Simulation summary

At the DFT-PBEsol level, PdPtB (P2/m) (+0.75% biaxial strain in the (001) plane) shows a volume of 13 Å³/atom. According to r²SCAN+rVV10, TiK2S3 (#15) has a volume of 26 Å³/atom. According to DFT (r2SCAN), CuV2Sb3 (#115) has a volume of 18 Å³/atom. At the DFT (r2SCAN) level, Pt2Ta4C (#227) shows a volume of 15 Å³/atom. According to HSEsol, bcc Ta has a volume of 18 Å³/atom. Experimentally, Ta (Im-3m) has a volume of 18.01 Å³/atom (diffraction). At the SCAN+rVV10 level, AgNi2Sn (P4/mmm) shows a volume of 14 Å³/atom. According to hybrid DFT (HSE06), SrBa2P2O8 (#166) has a volume of 14 Å³/atom. According to hybrid DFT (HSE06), AgP2 (P21/c) has a volume of 19 Å³/atom. Experiment gives AgP2 (P21/c) a volume of 18.76 Å³/atom (diffraction). At the DFT (r2SCAN) level, AgBaF4 (#15) shows a volume of 16 Å³/atom. According to HSEsol, Rh2Al2WNb (#44) has a volume of 14 Å³/atom. At the r²SCAN+rVV10 level, C10H9Cl2N3O5 (P-1) shows a volume of 10 Å³/atom. At the DFT (r2SCAN) level, TiInSe2 (#160) shows a volume of 23 Å³/atom. At the DFT-PBEsol level, Hg2Zn3CdS5Se (#8) shows a volume of 22 Å³/atom. At the rVV10 level, CS2 (#136) (under an applied pressure of 2 GPa) shows a volume of 22 Å³/atom. At the r²SCAN+rVV10 level, HfAlInO5 (#10) shows a volume of 13 Å³/atom. At the rVV10 level, YSeI (#59) shows a volume of 35 Å³/atom. At the DFT-PBEsol level, Sn3Pb3S2Se4 (C2) (+0.5% biaxial strain in the (010) plane) shows a volume of 27 Å³/atom. At the GFN1-xTB (tight binding) level, PbSiGe6 (#82) (-0.75% (110) biaxial strain) shows a volume of 25 Å³/atom. According to DFT-PBEsol, GaTlCa2N2 (#99) has a volume of 17 Å³/atom. According to r²SCAN+U, CrFeKF6 (#15) has a volume of 16 Å³/atom. At the PET-OMAD-S (machine-learned potential) level, PtLa2As2 (#194) (-1.5% (0001) biaxial strain) shows a volume of 24 Å³/atom. At the r²SCAN+U level, Mn2FeTaO6 (R3) shows a volume of 11 Å³/atom. At the DFT (r2SCAN) level, TiCaGeO5 (#15) shows a volume of 12 Å³/atom. At the DFT-PBEsol level, Co4Si (#87) (ε_[001] = -1%, uniaxial) shows a volume of 10 Å³/atom. According to DFT-PBEsol, InSH (P-6m2) has a volume of 14 Å³/atom. At the r²SCAN+rVV10 level, Ca4RaTe5 (#12) shows a volume of 35 Å³/atom. At the DFT-PBEsol level, Co5Ni4 (I4/mmm) shows a volume of 10 Å³/atom. At the DFT-PBEsol level, Ag2CaBaAs2 (#164) (+1% (11-20) biaxial strain) shows a volume of 24 Å³/atom. According to r²SCAN+rVV10, TlGa5I6 (C2/m) has a volume of 36 Å³/atom. At the DFT-PBEsol level, Ir2Co7Ni (P3m1) (at 20 GPa) shows a volume of 11 Å³/atom. At the MACE-MPA-0+D3(BJ) (machine-learned potential) level, Al3GaInP5 (#44) (-0.5% (001) biaxial strain) shows a volume of 21 Å³/atom. According to DFT (r2SCAN), In4PtSc5 (#123) has a volume of 22 Å³/atom.